Simulation summary

the Ru3Al–amorphous HfO2 interface was studied in r²SCAN (remark: a learned potential made the glass), where its work function of the parted electrode equals 4.37 eV and its unrelaxed work of separation equals 2.42 J/m².
Within r²SCAN, Pt-site Co (Co_{Pt}) in cubic PtSrBa (space group F-43m) (1 of 8 replaced) is found to have a lattice constant a of 7.502 Å, a mean distance from the doped site to its 8 nearest neighbours of 3.219 Å and a change in volume per atom of -1.101 %.
Within r2SCAN with spin–orbit coupling, tetragonal CuAgSr2O4 (space group P4/mmm) (remark: The undoped crystal's own electrons and holes change the coefficient by 10 μV/K or more up to 10²¹ per cm³ at 300 K, up to 10²¹ at 600 K and up to 10²¹ at 900 K, and the second set's often at heavier doping and lower temperature too. Those values hang on the overlap, and on giving electrons and holes the same relaxation time. r2SCAN can close a real gap. HSE06 gives these bands no gap) is found to have a undoped conductivity over relaxation time (300 K) of 200 ×10¹⁸ per Ω m s, a undoped conductivity over relaxation time (600 K) of 200 ×10¹⁸ per Ω m s and a undoped conductivity over relaxation time (900 K) of 200 ×10¹⁸ per Ω m s.
Within r2SCAN+rVV10, C2/m Zn2V2O7(110) on P21/c ZrO2(110) is found to have a work of separation of 1.53 J/m², a shortest distance across of 1.90 Å and an interface dipole of 1.67 eV.
Within r²SCAN, orthorhombic Co3Tb2Si5 (space group Ibam) is found to have a formation energy of -0.72 eV per atom.
Within r²SCAN, α-Mg4B2S6O25 (temp. 600 K) is found to have a median speed (heat carriers) of 3.8 km/s.
Sr4As3 (space group I-43d) was studied in r2SCAN+rVV10, where its permittivity at 633 nm (ε1) equals 5.4 and its permittivity at 633 nm (ε2) equals 0.20.
Within r²SCAN, monoclinic TaZr2Sc3N6 (space group C2/m) is found to have a reflectance (450 nm) of 12 %, a reflectance (550 nm) of 77 %, a reflectance (633 nm) of 85 % and a reflectance (650 nm) of 86 %.
orthorhombic Mo3ScK3O12 (space group Pca2_1) was studied in r²SCAN, where its nearest neighbours (Mo–O) equals 1.73 Å, its nearest neighbours (Sc–O) equals 2.07 Å and its nearest neighbours (K–O) equals 2.65 Å.
Au(111) (Fm-3m) grown on NaErS2(0001) (R-3m) was studied in r2SCAN+rVV10, where its shortest distance across equals 2.91 Å and its interface dipole equals 2.00 eV.
Within HSE06, Li2InGaTe4 (space group I-4) is found to have a computed band gap of 2.47 eV.
orthorhombic C2H2K2N8O5 (space group Pnna) was studied in r2SCAN with spin–orbit coupling, where its valence spin splitting equals 0.00 meV, its valence spin splitting coefficient α equals 0.00 eV Å, its conduction spin splitting equals 0.00 meV and its conduction spin splitting coefficient α equals 0.00 eV Å.
Within HSE06, MgZn3S3Se (space group P3m1) is found to have a computed smallest direct gap of 2.815 eV.
Within r²SCAN, SrCuSn6 (space group P4/mmm) is found to have an absorption of a small sphere in water (400 to 700 nm) of 12 μm²/μm³ and an absorption of a small sphere in water (700 to 1350 nm) of 3.1 μm²/μm³.
rhombohedral Cm2H4Te (space group R-3m) was studied in r²SCAN, where its energy above hull equals 10 meV/atom, its cohesive energy equals 3.62 eV/atom, its density equals 10.08 g/cm³, its net moment equals 0.00 μB per formula unit and its formation energy with spin-orbit coupling equals -0.868 eV/atom.
Within r2SCAN+rVV10, monoclinic C12H12CoN4O4 (space group C2/c) is found to have a field gradient Vzz (Co) of -12.2 ×10²¹ V/m², a field gradient's asymmetry (Co) of 0.56, a quadrupole coupling size (Co) of 124 MHz and a highest NQR line (Co) of 25.7 MHz.
monoclinic Al5Ag3(010) surface (space group Cm) (4.4 Å slab) was studied in r²SCAN, where its mean distance to the nearest neighbour equals 2.614 Å, its distance between the film's outermost nuclei equals 2.908 Å and its shortest distance between two atoms equals 2.539 Å.
Within r2SCAN with spin–orbit coupling, rhombohedral RhNi2CoSc4 (space group R-3m) is found to have an orbital moments (spins along c, Co) of 0.046 μB, an orbital moments (spins along c, Ni) of 0.030 μB, an orbital moments (spins along a, Co) of 0.046 μB and an orbital moments (spins along a, Ni) of 0.030 μB.
NASICON-type rubidium zirconium phosphate was studied in r²SCAN, where its rms displacement at 298 K (O, c) equals 0.110 Å and its rms displacement at 298 K (O, perpendicular to c) equals 0.117 Å.
GaF3 (space group R-3c) was studied in r²SCAN, where its percent change of axes for 1 percent of volume (a) equals 0.51 and its percent change of axes for 1 percent of volume (c) equals -0.02.
orthorhombic PdV (space group Pmma) (uniaxially strained by -0.75% along [100]) was studied in HSE06, where its lowest optical phonon at the zone centre (negative if imaginary) equals -231.0 cm⁻¹.
orthorhombic AlV11 (space group Immm) was studied in r²SCAN, where its mean Bader charge (V) equals 0.04 e and its mean Bader charge (Al) equals -0.39 e.
Within optB86b-vdW, rock-salt holmium mononitride (remark: 4f levels left out) is found to have a computed band gap of 0.00 eV. As measured, HoN (Fm-3m) has a smallest direct gap of 1.48 eV (film, optical spectroscopy).
tetragonal Pt6MnMo (space group P4/mmm) was studied in r2SCAN with spin–orbit coupling, where its magnetic anisotropy constant equals 1.14 MJ/m³, its magnetic anisotropy energy equals 0.87 meV per magnetic atom, its magnetic anisotropy field equals 5.2 T, its magnetic hardness parameter equals 2.15, its bound on the energy product equals 62 kJ/m³ and its spin magnetisation equals 0.56 T.